Compound  Symmetry  Method  B0 [GPa]  lab value
calcium silicon nitride  I-42d  GGA-PBEsol  143  -
Y3Ag2  I4/mmm  r²SCAN  62  -
Cu3 K3 P2  R-3m  r2SCAN+rVV10  33  -
BiSb2Te3  P-3m1  r2SCAN+rVV10  33  -
YPtAs  P63/mmc  r²SCAN  122  -
bismuth(III) arsenate  P21/c  r²SCAN  87  -
δ-strontium metasilicate  -  r²SCAN  88  SrSiO3 (Pm-3m): bulk modulus = 211 GPa (diamond-anvil cell P-V data)
V2Ir3Ga  P4/mmm  r²SCAN  260  -
B2CSe  I-42d  PET-OMat-S (machine-learned potential)  201  -
Ba2 Ca1 O6 Tc1  I4/m  PET-OMat-S (machine-learned potential)  110  -
F4 Li1 Tl1  I41/a  r²SCAN  87  -
Mg1 Ru30 Si1 Zn4  P-1  r²SCAN  270  -
zinc-blende ZnSe  F-43m  r²SCAN  65  bulk modulus = 62.4 GPa (zincblende)
Cr2 Mo1 Si1  Ama2  r²SCAN  201  -
cubic antiperovskite K3OBr  -  r2SCAN+rVV10  24  -
ErCoRu  Imma  r²SCAN  141  -
Cu18 Mn1 P18 Sr17  P3m1  r²SCAN  67  -
trirubidium arsenide  P63/mmc  r2SCAN+rVV10  13  -
Al3 Ga8 In3  Immm  r²SCAN  57  -
C2H4N3O4PZn  Pca21  r2SCAN+rVV10  35  -
Bi1 Sc4 Te3  P63/mmc  r²SCAN  66  -
Sc5Ga4  C2/m  r²SCAN  56  -
Pt1 Rh1 Ta1  Imm2  r²SCAN  263  -
La3Zn4Ge2  C2/m  r²SCAN  69  -
ordered In0.25Al0.75P0.5Sb0.5  Amm2  LDA  67  -
Cu2 Mo1 Se4  I-42m  rVV10  30  -
Li2 Mo3 S4  P1  r2SCAN+rVV10  78  -
MnCoGe  Pnma  r²SCAN  152  -
Al6 Rh1 Ru1 W4  P-3m1  PET-OMat-S (machine-learned potential)  188  -
Al1 Mg2 Tm3  Cmmm  r²SCAN  54  -
Mn2 Pd3 Sn1  C2/m  r²SCAN  138  -
Pb1 Pd7  Fm-3m  GFN1-xTB (tight binding)  142  -